Simulation summary

monoclinic NiCo2Te4 [C2/m, No. 12] was studied in DFT-r2SCAN, where its DOS(EF) equals 0.36 per eV per atom. tetragonal AgAuAlGaSe4 [I-4, No. 82] was studied in r2SCAN+rVV10, where its formation energy equals -0.53 eV atom⁻¹. Within r2SCAN with HSE06 band edges, a S-for-F substitution (S_F) in rhombohedral ZnTiF6 [R-3, No. 148] (remark: further charges may be stable) is found to have a number of unpaired electrons per defect of charge +3 of 0.00, a number of unpaired electrons per defect of charge +1 of 0.00, a number of unpaired electrons per defect of charge 0 of 1 and a number of unpaired electrons per defect of charge -1 of 0.00. Li2SrUF8 [I-4] was studied in r2SCAN+U, where its splitting between the top valence band and the next same-spin band equals 0.16 eV. Within DFT-r2SCAN, monoclinic Pd8AlSe2 [C2/m, No. 12] is found to have an average QTAIM atomic volume of Pd of 16.7 Å3, an average QTAIM atomic volume of Al of 6.0 Å3 and an average QTAIM atomic volume of Se of 16.0 Å3. Within r2SCAN+rVV10 shifted to the HSE06 gap, trigonal TiAt2 [P-3m1, No. 164] is found to have a calculated offset of the absorption onset above the band gap of 0.24 eV, a photon energy at which the direct absorption coefficient reaches 10 μm⁻¹ of 2.56 eV, a direct optical absorption coefficient α at λ = 589 nm of 0.00 per μm and a theoretical maximum power conversion efficiency of a 0.5 μm thick solar cell from direct absorption of 10.2 %. Within rev-vdW-DF2, trigonal Zr2TiS2Se4 [P3m1, No. 156] is found to have a cell volume per atom of 23.0 Å³ per atom. Within r2SCAN+rVV10, harmonic, rhombohedral La2TeI2 [R-3m, No. 166] is found to have a r2SCAN minimum phonon frequency ω_min over cell-doubling modes (< 0 if imaginary) of 14 cm-1, a highest optical phonon frequency at the Gamma point calculated with r2SCAN without LO/TO splitting of 165 cm-1, a r2SCAN wavenumber of the lowest Γ-point optical phonon (negative when imaginary) of 55 cm-1, a mean vibrational frequency from the r²SCAN functional of 93 cm-1, a r2SCAN ZPE of 17.3 meV per atom and an upper-to-lower edge frequency ratio of the lowest phonon band gap (r2SCAN, 1 if no gap) of 1.16. ScZrF6 [Fm-3m] was studied in DFT-r2SCAN, where its energy span of the magnon dispersion equals 210 meV. monoclinic C16H6S6 [C2/c, No. 15] was studied in rVV10, where its cell volume per atom equals 12.6 Å³ per atom. Experimentally, it has a volume of 12.73 Å³/atom (160 K, diffraction). Within DFT-r2SCAN, monoclinic CoRuTe4 [P21/c, No. 14] is found to have a DOS(EF) of 0.32 per eV per atom. Within r2SCAN + spin-orbit coupling, electrons in Rb4OBr2 [I4/mmm] (remark: The undoped crystal's own electrons and holes change the coefficient by 10 μV/K or more up to 10¹⁸ per cm³ at 900 K, and the second set's often at heavier doping and lower temperature too. Those values hang on the gap, and on giving electrons and holes the same relaxation time. r2SCAN usually makes a gap too narrow. HSE06 gives these bands a gap of 1.70 eV) is found to have a thermopower at 900 K for a doping level of 1e+18 cm⁻³ of -424 uV/K, a thermopower at 900 K for a doping level of 1e+19 cm⁻³ of -326 uV/K and a thermopower at 900 K for a doping level of 1e+20 cm⁻³ of -148 uV/K. Within LDA (VWN), tetragonal CoGaAl [P42/mmc, No. 131] (under uniaxial strain of +2% in the [001] direction) is found to have a density of states N(E) averaged over approximately EF ± 0.2 eV of 0.523 states/eV per atom. Positive charge carriers (holes) in α-Sr2P2O7 was studied in HSE06 + spin-orbit coupling, where its peak thermoelectric power factor per relaxation time at 300 K equals 7.7 ×10¹⁰ W/(m K² s), its peak thermoelectric power factor per relaxation time at 600 K equals 12 ×10¹⁰ W/(m K² s) and its peak thermoelectric power factor per relaxation time at 900 K equals 15 ×10¹⁰ W/(m K² s). rhombohedral Ba4BiO6 [R-3c, No. 167] was studied in DFT-r2SCAN, where its bulk elastic modulus equals 77 GPa. trigonal LaTiSbO6 [P312, No. 149] was studied in G0W0@r2SCAN (with r2SCAN's spin-orbit coupling added), where its calculated G0W0+SOC direct–fundamental gap difference equals 0.15 eV. Within DFT-r2SCAN, Zr6C5 [C2/c] is found to have a ħω_p (intraband, unscreened) of 3.19 eV, a lowest bare plasma energy over all polarisations of 2.72 eV, an energy of the lowest plasmon mode of 19.61 eV, a solar absorptivity of the opaque material of 53 %, a luminous transmittance of a 10 nm thick film of 30 % and a width of the energy range where the principal components of Re ε differ in sign of 0.00 eV. Within r2SCAN+rVV10, orthorhombic CsAuSe4 [Cmcm, No. 63] is found to have an energy above the hull (EAH) of 64 meV per atom, an atomisation energy per atom of 2.98 eV atom⁻¹, a theoretical density of 5.21 g/cm^3 and a formation energy per atom including spin-orbit coupling of -0.413 eV atom⁻¹. rhombohedral Sc2(CN2)3 [R-3c, No. 167] was studied in Boltzmann equation in r2SCAN, where its wave-like tunneling fraction of the lattice thermal conductivity at 300 K from the Boltzmann transport equation with r2SCAN equals 9.68 %, its ratio of largest to smallest principal lattice thermal conductivity at 300 K from the phonon Boltzmann equation at the r²SCAN level equals 1.64, its smallest principal value of the lattice thermal conductivity tensor at 300 K calculated with the r²SCAN functional equals 4.10 W m⁻¹ K⁻¹, its mean ratio of phonon line width to phonon frequency at 300 K (DFT-BTE, r2SCAN) equals 2.22 % and its isotropic average of the lattice thermal conductivity tensor at 300 K (Boltzmann transport, r2SCAN meta-GGA) equals 4.94 W m⁻¹ K⁻¹. orthorhombic Nb14RuPt [Cmmm, No. 65] was studied in DFT-r2SCAN, where its elastic modulus c11 equals 269 GPa, its elastic modulus c12 equals 156 GPa, its elastic modulus c13 equals 149 GPa, its elastic modulus c22 equals 244 GPa, its elastic modulus c23 equals 171 GPa and its elastic modulus c33 equals 272 GPa. Within DFT-r2SCAN, Y4GeP3 [Pm-3m] is found to have a distance between the nearest yttrium and germanium atoms of 2.86 Å and a distance between the nearest yttrium and phosphorus atoms of 2.86 Å. Within DFT-PBEsol, hexagonal VPdGe [P-62m, No. 189] (remark: not the ground state) is found to have a magnetization M of 0.37 μB/atom. monoclinic Ta4OTe9I4 [C2/c, No. 15] was studied in r2SCAN + spin-orbit coupling, where its VB spin splitting equals 0.00 meV, its spin-splitting parameter α of the valence band equals 0.00 eV Å, its conduction-band spin splitting Δc equals 0.00 meV and its SOC-induced spin-splitting parameter α (conduction band) equals 0.00 eV Å. Positive charge carriers (holes) in monoclinic Ba3SnP3 [P21/c, No. 14] was studied in r2SCAN + spin-orbit coupling (remark: The undoped crystal's own electrons and holes change the coefficient by 10 μV/K or more up to 10¹⁸ per cm³ at 900 K, and the second set's often at heavier doping and lower temperature too. Those values hang on the gap, and on giving electrons and holes the same relaxation time. r2SCAN usually makes a gap too narrow. HSE06 gives these bands a gap of 1.37 eV), where its peak thermoelectric power factor per relaxation time at 300 K equals 7.8 ×10¹⁰ W/(m K² s), its peak thermoelectric power factor per relaxation time at 600 K equals 16 ×10¹⁰ W/(m K² s) and its peak thermoelectric power factor per relaxation time at 900 K equals 20 ×10¹⁰ W/(m K² s).